| formula | space group | system | theory | calculated minimum direct band gap [eV] | experiment |
|---|---|---|---|---|---|
| H3F2 | P1, triclinic | at 4.5 GPa | HSE06+D3(BJ) | 10.80 | - |
| BeCa3N2O | P4/mmm, tetragonal | - | DFT (LDA) | 1.324 | - |
| ZnCdMgS3 | R3m, rhombohedral | - | DFT (r2SCAN) | 2.288 | - |
| calcium zinc oxysulfide | P6_3mc, hexagonal | - | PBEsol+D3 | 3.013 | band gap 3.7 eV (experimental value quoted from Sambrook et al. 2007) |